Simulation summary

IO2F (iodyl fluoride) (C2) by r2SCAN meta-GGA → cell volume per atom 16.4 Å3/atom
Ag2SnTe3 (P-3m1) by r2SCAN+rVV10 → cell volume per atom 26.2 Å3/atom
antifluorite lithium telluride by r2SCAN meta-GGA → cell volume per atom 23.2 Å3/atom [measured: volume 22.93 Å³/atom (diffraction)]
LiMn2VO6 (R3) by r2SCAN+rVV10 → cell volume per atom 9.3 Å3/atom
Bi2SeS2 (Pnma) by r2SCAN+rVV10 → cell volume per atom 26.6 Å3/atom
Na3AlF6 (sodium hexafluoroaluminate) (R3) by GGA-PBEsol → cell volume per atom 12.2 Å3/atom [measured: Na3AlF6 (P21/c): volume 11.75 Å³/atom (diffraction)]
Cs2HfF6 (cesium hexafluorohafnate) (Fm-3m) by HSEsol → cell volume per atom 21.6 Å3/atom [measured: Cs2HfF6 (P-3m1): volume 19.65 Å³/atom (diffraction)]
TaMo (Pm-3m) by GGA-PBEsol → cell volume per atom 16.3 Å3/atom
CaPb2Cl6 (I4/mmm) by r2SCAN+rVV10 → cell volume per atom 27.0 Å3/atom
rock-salt lithium bromide by GGA-PBEsol → cell volume per atom 19.8 Å3/atom [measured: volume 20.81 Å³/atom (diffraction)]
CaGaSiH (P3m1) by PET-OMAD-S (machine-learned potential) → cell volume per atom 16.4 Å3/atom [measured: volume 17.26 Å³/atom (diffraction)]
As (arsenic) (P6/mmm) by GGA-PBE → cell volume per atom 20.1 Å3/atom [measured: As (R-3m): volume 21.53 Å³/atom (diffraction)]
KIBr2Cl2 (I4cm) by r2SCAN+rVV10 → cell volume per atom 33.1 Å3/atom
KHf2(AsO4)3 (R-3c) by r2SCAN+rVV10 → cell volume per atom 16.0 Å3/atom
NbBr2F2 (Cmmm) by rev-vdW-DF2 → cell volume per atom 21.7 Å3/atom
W2RuAl5 (P4/mmm) by GGA-PBEsol → cell volume per atom 14.7 Å3/atom
CdMn2O3 (Imm2) by r2SCAN+U → cell volume per atom 14.2 Å3/atom
Zn2STe (P-4m2), +3.6% biaxial strain in the (001) plane by DFT-LDA → cell volume per atom 23.4 Å3/atom
Sc4OsCl4 (C2/c) by r2SCAN meta-GGA → cell volume per atom 21.9 Å3/atom
Rh3ZnAl2 (P-3m1) by r2SCAN meta-GGA → cell volume per atom 13.2 Å3/atom
MnF3 (Cmcm) by r2SCAN+U → cell volume per atom 12.0 Å3/atom [measured: MnF3 (C2/c): volume 12.55 Å³/atom (diffraction)]
rutile germanium dioxide (P42/mnm) by PBEsol+D3(BJ) → cell volume per atom 9.6 Å3/atom [measured: volume 9.22 Å³/atom (diffraction)]
SrMgPd (P4/nmm) by GGA-PBEsol → cell volume per atom 24.8 Å3/atom
MgTi2O4 (I41/a) by r2SCAN+U → cell volume per atom 11.2 Å3/atom